{"compound": "CaBiCrO5", "space_group": "Pbca", "method": "r2SCAN+U", "remark": "the magnetic order is undecided", "maximum local magnetic moment [Bohr magnetons]": 0.78, "magnetisation μ0M [T]": 0.10, "energy of the lowest non-ferromagnetic order relative to the ferromagnetic state [meV per magnetic atom]": 1}
{"compound": "Nb2Ni", "space_group": "I4/mcm", "method": "SevenNet-0 (machine-learned potential)", "formation energy from the elements [eV atom⁻¹]": -0.20}
{"compound": "Rb3ZnBr5", "space_group": "Pnma", "method": "r2SCAN+rVV10", "mean atoms-in-molecules (AIM) basin volume for Rb [Å³]": 28.7, "mean atoms-in-molecules (AIM) basin volume for Zn [Å³]": 13.0, "mean atoms-in-molecules (AIM) basin volume for Br [Å³]": 41.5}
{"compound": "YFeCoSi2", "space_group": "I-4m2", "method": "r2SCAN meta-GGA", "n(Y 4d) per atom summed over filled states": 2.2, "EF-referenced center of mass of the occupied Y 4d partial DOS [eV]": -2.85, "n(Fe 3d) per atom summed over filled states": 7.1, "EF-referenced center of mass of the occupied Fe 3d partial DOS [eV]": -1.73, "n(Co 3d) per atom summed over filled states": 8.0, "EF-referenced center of mass of the occupied Co 3d partial DOS [eV]": -2.00}
{"compound": "D022 NbAl3", "space_group": "I4/mmm", "method": "r2SCAN+SOC", "remark": "The undoped crystal's own electrons and holes change the coefficient by 10 μV/K or more up to 10²¹ per cm³ at 300 K, up to 10²¹ at 600 K and up to 10²¹ at 900 K, and the second set's often at heavier doping and lower temperature too. Those values hang on the overlap, and on giving electrons and holes the same relaxation time. HSE06 gives these bands no gap", "σ/τ (undoped, 300 K) [×10¹⁸ per Ω m s]": 47, "σ/τ (undoped, 600 K) [×10¹⁸ per Ω m s]": 51, "σ/τ (undoped, 900 K) [×10¹⁸ per Ω m s]": 56}
{"compound": "PtSO4", "space_group": "P4_2/m", "method": "r2SCAN meta-GGA", "average volume per atom [Å³ per atom]": 13.7}
{"compound": "cubic CaTiO3", "space_group": "Pm-3m", "system": "Ca 2p3/2 core level", "method": "HSE06 hybrid DFT", "core-electron binding energy (CEBE) measured from the VB top [eV]": 344.38}
{"compound": "NbO", "space_group": "Pm-3m", "method": "r2SCAN meta-GGA", "directionally averaged linear thermal expansion coefficient αL at 100 K [10⁻⁶/K]": 2.2, "directionally averaged linear thermal expansion coefficient αL at 200 K [10⁻⁶/K]": 4.3, "directionally averaged linear thermal expansion coefficient αL at 300 K [10⁻⁶/K]": 5.4, "directionally averaged linear thermal expansion coefficient αL at 400 K [10⁻⁶/K]": 6.1, "directionally averaged linear thermal expansion coefficient αL at 500 K [10⁻⁶/K]": 6.4, "directionally averaged linear thermal expansion coefficient αL at 700 K [10⁻⁶/K]": 6.8, "measured": "linear thermal expansion coefficient 4.8 10⁻⁶/K (295 to 1123 K, quoted in a table)"}
{"compound": "Fe4Ti2O9", "space_group": "P-1", "method": "r2SCAN+U", "magnetic moment per atom [μB per atom]": 0.53}
{"compound": "Ti2RuCu", "space_group": "P4/mmm", "method": "SevenNet-0 (machine-learned potential)", "lowest optical phonon frequency at Γ (imaginary shown as negative) [cm^-1]": 37.39}
{"compound": "FeRu4Ir7", "space_group": "P-1", "method": "r2SCAN meta-GGA", "magnetic moment per atom [μB per atom]": 0.00}
{"compound": "Zn2Ga2Sn", "space_group": "I4/mmm", "method": "r2SCAN meta-GGA", "total DOS at the Fermi energy calculated with SOC [per eV per atom]": 0.31}
{"compound": "Nb3VMn2", "space_group": "P4/mmm", "method": "r2SCAN meta-GGA", "nearest-neighbour Nb–Mn distance [angstrom]": 2.65, "nearest-neighbour Nb–V distance [angstrom]": 2.71}
{"compound": "hexagonal diamond Si", "space_group": "P6_3/mmc", "system": "carriers: holes", "method": "PBEsol, with HSE06's band energies", "hole mobility μh along the most favorable axis, calculated with full matrix elements [cm²/(V s)]": 1400, "basal-plane hole mobility (tetragonal, trigonal or hexagonal crystal) [cm²/(V s)]": 1400, "mobility of holes in the c direction for tetragonal, trigonal or hexagonal symmetry [cm²/(V s)]": 990, "weighted hole mobility μ(m*_DOS/me)^(3/2) [cm²/(V s)]": 390, "momentum relaxation time τm for holes [fs]": 330, "absolute value of the Seebeck coefficient S at p = 10¹⁸ cm⁻³ (p-type, same model) [μV K⁻¹]": 330}
{"compound": "Ra7BaPd2Te2", "space_group": "P3m1", "system": "non-spin-polarized", "method": "r2SCAN+rVV10", "average volume per atom [Å³ per atom]": 52.4}
{"compound": "wulfenite (PbMoO4)", "method": "DFT (PBEsol)", "bulk elastic modulus [GPa]": 74, "measured": "bulk modulus 71 GPa (from elastic constants)"}
{"compound": "Sc3Pd4Ag", "space_group": "R-3m", "system": "neutral Pd vacancy (VPd) (next to 3 Ag, 6 Pd and 5 Sc), 32 atoms per supercell, pure elements as reference", "method": "r2SCAN meta-GGA", "remark": "doubtful", "E_form [eV]": 1.48}
{"compound": "C10H18Br2N4S2Sn", "space_group": "P-1", "system": "at 1 GPa", "method": "rVV10", "remark": "without LO-TO splitting", "top zone-centre optical mode [cm^-1]": 3309}
{"compound": "Ba4Ga2O7", "space_group": "P2_1/c", "system": "Ba/Ga site exchange, charge: 0", "method": "r2SCAN meta-GGA", "remark": "ends as another defect, in which an exchanged atom lies far from the site that it was given", "swap energy ΔE_swap for two nearby atoms [eV]": 2.78}
{"compound": "K2VBr6", "space_group": "C2/m", "method": "r2SCAN+U+rVV10", "energy above the convex hull [meV/atom]": 3, "theoretical density [g cm⁻³]": 3.81}
{"compound": "Ag2Ga2TeSe3", "space_group": "C2", "system": "Ga on Ag's site", "method": "HSE06 hybrid DFT", "remark": "further charges may be stable", "(+2/0) defect level above the top of the valence band [eV]": 0.90, "(+2/0) defect level below the bottom of the conduction band [eV]": 0.47}
{"compound": "Y5AgAl2", "space_group": "I4/mcm", "method": "r2SCAN meta-GGA", "ε″ (interband, 0.5 eV)": 92, "ε″ (interband, 0.75 eV)": 48, "ε″ (interband, 1 eV)": 39, "ε″ (interband, 1.25 eV)": 33, "ε″ (interband, 1.5 eV)": 22, "ε″ (interband, 2 eV)": 9.2}
{"compound": "CsNpZrTe5", "space_group": "Pmma", "method": "r2SCAN+rVV10", "formation energy from the elements [eV atom⁻¹]": -1.12}
{"compound": "SrCaO2", "space_group": "I41/amd", "system": "Ca on Sr's site, in the growth that favours it most", "method": "r2SCAN with HSE06 band edges", "formation energy (charge 0, Fermi level at VBM) [eV]": 0.00}
{"compound": "antiperovskite Ti3AlN", "system": "dilute Mo impurity", "method": "r2SCAN meta-GGA", "remark": "it replaces Al", "dissolution energy at saturation [eV]": 0.28, "misfit volume ΔV [Å³ per solute atom]": 0.6}
{"compound": "V2W3Mo2", "space_group": "C2/m", "method": "r2SCAN meta-GGA", "ε″ (interband, 0.5 eV)": 50, "ε″ (interband, 0.75 eV)": 41, "ε″ (interband, 1 eV)": 39, "ε″ (interband, 1.25 eV)": 36, "ε″ (interband, 1.5 eV)": 31, "ε″ (interband, 2 eV)": 25}
{"compound": "CuPdZr2F11", "space_group": "C2/m", "method": "r2SCAN meta-GGA", "average volume per atom [Å³ per atom]": 14.7}
{"compound": "NpPuBr5", "space_group": "P21/m", "method": "r2SCAN+rVV10", "mean atoms-in-molecules (AIM) basin volume for Np [Å³]": 22.6, "mean atoms-in-molecules (AIM) basin volume for Pu [Å³]": 22.5, "mean atoms-in-molecules (AIM) basin volume for Br [Å³]": 33.7}
{"compound": "amorphous GeSbTe (atomic ratio Ge:Sb:Te = 21:23:56)", "method": "r2SCAN with HSE06's shift", "remark": "a learned potential made the glass; this method failed a lab check: Tauc gap, between like materials", "theoretical Eg (Tauc) [eV]": 0.504}
{"compound": "K4P2O6·4H2O", "space_group": "Cc", "method": "r2SCAN meta-GGA", "electron effective mass at 19° from c* [m₀]": 0.63, "electron effective mass me* at 19° from a [m₀]": 0.68, "b-axis electron effective mass [m₀]": 0.97}
{"compound": "Sc3Ni7B2", "space_group": "R-3m", "method": "r2SCAN meta-GGA", "free-carrier plasma energy without interband screening [eV]": 3.31, "lowest bare plasma energy over all polarisations [eV]": 3.04, "lowest plasmon energy [eV]": 9.87, "−ε′/ε″ (633 nm)": 0.17, "solar-weighted absorptance of an optically thick sample [%]": 40, "daylight transmission at 10 nm thickness [%]": 24}
{"compound": "YIrSi", "space_group": "Pnma", "method": "r2SCAN meta-GGA", "remark": "metallic, and in good metals electrons carry most of the heat", "electronic thermal conductivity LσT at 300 K (Wiedemann–Franz) [W/(m·K)]": 13, "B/G": 1.90, "longitudinal sound velocity [km/s]": 5.20, "transverse speed of sound [km/s]": 2.89, "average sound speed v_avg [km/s]": 3.22, "ΘD [K]": 367, "κ_min [W/(m·K)]": 0.89}